DFT results

* 3R-niobium(IV) sulfide [R3m], +2.25% shear strain between [11-20] and [1-100]: HSE06+D3(BJ) lowest optical-branch frequency at the BZ center (negative for an imaginary mode) 236.4 cm⁻¹
* Bi₂Ba₆SbP [P2₁/c]: r2SCAN+rVV10 unsigned quadrupole coupling constant (QCC) of Sb 103 MHz, highest-frequency Sb NQR line 30.1 MHz, principal component of the electric field gradient at the phosphorus site 1.55 ×10²¹ V/m², EFG asymmetry parameter η at the P site 0.48
* GaVO4 [Cmcm], Cl on O's site, site 8f at 0 0.24 0.03, in the growth that favours it most: r2SCAN with HSE06 band edges (remark: further charges may be stable) formation energy (charge 0, Fermi level at VBM) 2.29 eV
* Pt₂Ir₃Co₂ [Cmmm]: r2SCAN magnitude of the spin contribution to the cobalt magnetic moment in the presence of SOC 2.10 Bohr magnetons, magnitude of the spin contribution to the iridium magnetic moment in the presence of SOC 0.16 Bohr magnetons, magnitude of the spin contribution to the platinum magnetic moment in the presence of SOC 0.24 Bohr magnetons
* Pd₂SrSb [Pna2₁]: r2SCAN unsigned quadrupole coupling constant (QCC) of Sb 186 MHz, highest-frequency Sb NQR line 53.9 MHz
* Zn₂Hg₃MgTe₆ [P3m1], neutral Zn vacancy defect (v_{Zn}) (site 1 of 2), 36-atom cell: HSE06 (remark: doubtful: the run may have ended in a false, metastable or unconverged electronic or spin state) calculated maximum gap around the Fermi energy 0.682 eV, calculated energy separation between the highest filled and lowest empty states 0.000 eV
* In7P3As4 [R3], Si substituting for P, 1 in 6: r2SCAN+rVV10 (remark: doubtful) net spin magnetisation per cell 0.000 Bohr magnetons, highest spin moment of any atom 0.000 Bohr magnetons
* MgCaBaTe₃ [Cmcm]: r2SCAN+rVV10 me* 0.44 m₀
* MnZn₄Te₅ [Cm]: r2SCAN+rVV10 largest sphere-integrated spin magnetic moment 4.33 Bohr magnetons
* MnP-type ZrTe [Pnma]: LDA cell volume per atom 23.5 Å³ per atom; vs experimental value: volume 24.20 Å³/atom (293 K, diffraction)
* Ti₄Ag₂O₉ [C2/m], interstitial H atom (Hᵢ): r2SCAN with HSE06 band edges free-to-bound emission linewidth at room temperature (hole capture in charge state 0) 0.58 eV
* Sn₂OF₅ [C2/m]: r2SCAN E_f -2.49 eV atom⁻¹
* ZnCd₂BeAs₈ [C222], carriers: holes, per-atom: 0.1: r2SCAN r2SCAN superconducting transition temperature at a doping of 0.1 holes per atom 10.1 K, r2SCAN-based critical temperature for superconductivity in anisotropic theory under p-type doping of 0.1 holes per atom 10.5 K, EPC constant λ at a p-type doping level of 0.1 holes/atom (r2SCAN) 1.22, logarithmic average phonon frequency ω_log at 0.1 holes per atom in r2SCAN 9.2 meV
* PdRh₅ [Cmmm]: r2SCAN N(EF) 1.45 per eV per atom
* Nb4InC2O [P-6m2]: r2SCAN cell volume per atom 13.7 Å³ per atom
* CdBrCl [P3m1]: r2SCAN+rVV10 energy above hull (E_hull) 7 meV/atom, atomization energy per atom 2.61 eV atom⁻¹, density ρ 4.73 g/cc
* AuCu3-type Pb₃La: r2SCAN N(EF) including spin-orbit coupling 0.94 per eV per atom
* Ti₂Cu₃ contact on GaAs (100): r2SCAN interfacial energy per unit area (γ_int) -0.10 J m-2
* double perovskite TiCoPr₂O₆: r2SCAN+U bulk modulus divided by modulus of rigidity 2.28, longitudinal elastic wave velocity (vl) 6.42 km s⁻¹, vt 3.38 km s⁻¹, mean acoustic wave velocity 3.78 km s⁻¹, TD 488 K, minimum lattice contribution to the thermal conductivity 1.4 W m-1 K-1
* IrFeBiO₆ [P3̄1c]: r2SCAN+U magnitude of the spin contribution to the iron magnetic moment in the presence of SOC 4.01 Bohr magnetons, magnitude of the spin contribution to the iridium magnetic moment in the presence of SOC 0.34 Bohr magnetons, total ms (with SOC) 0.76 μB per formula unit
* Ga₃Ba₃N₅ [P1̄]: r2SCAN single-crystal elastic constant C11 150 GPa, single-crystal elastic constant C12 61.4 GPa, single-crystal elastic constant C13 54.3 GPa, single-crystal elastic constant C22 155 GPa, single-crystal elastic constant C23 78.4 GPa, single-crystal elastic constant C33 148 GPa
* HfTiZn [I4mm]: r2SCAN incompressibility 119 GPa
* MoTi₄Sr₅O₁₅ [Cmmm]: r2SCAN+U N_4d(EF) of Sr in states/(eV·Sr atom) 0.004, N_3d(EF) of Ti in states/(eV·Ti atom) 0.007, N_4d(EF) of Mo in states/(eV·Mo atom) 0.38, N_2p(EF) of O in states/(eV·O atom) 0.014
* R3̄ CaMgC₂O₆ (101̄4)/P4/mbm KAlF₄ (001): r2SCAN+rVV10 interfacial work of separation 0.243 J m-2, shortest interatomic distance across the interface 2.62 Å, interfacial dipole energy 0.536 eV
* C6H8Cl3NO [P21/c]: HSE06 calculated band gap Eg 4.62 eV
* PbInScCl₆ [P312]: SevenNet-l3i5 (machine-learned potential) (remark: without LO-TO splitting) ω_max(Γ) 241 cm⁻¹
* AlLiC [P4/nmm], no spin: r2SCAN calculated minimum direct energy gap 3.29 eV
* Ga₃PtSc₄ [Pmm2]: r2SCAN (remark: metallic, and in good metals electrons carry most of the heat) bulk modulus divided by modulus of rigidity 1.91, longitudinal elastic wave velocity (vl) 4.99 km s⁻¹, vt 2.77 km s⁻¹, mean acoustic wave velocity 3.09 km s⁻¹, TD 343 K, minimum lattice contribution to the thermal conductivity 0.81 W m-1 K-1
* Zn₂KCsCl₆ [C2/c]: r2SCAN+rVV10 shifted to the HSE06 gap RI (long-wavelength limit) 1.62, optical dielectric constant 2.63, RI at 589 nm 1.64, birefringence in the long-wavelength limit 0.017, 589 nm birefringence 0.017, Abbe value 46
* TiSi₂O₆ [C2/c]: r2SCAN, from the elastic constants longitudinal elastic wave velocity of the polycrystalline aggregate 8.15 km s⁻¹, transverse elastic wave velocity vt of the polycrystalline material 4.76 km s⁻¹, Debye temperature (TD) derived from the elastic tensor 692 K
* Co₅Cu [Cmmm]: MACE-MPA-0 (machine-learned potential) (remark: without LO-TO splitting) ω_max(Γ) 242 cm⁻¹
* Sc₂CeTl₃S₆ [C2/m]: r2SCAN+rVV10 cell volume per atom 24.6 Å³ per atom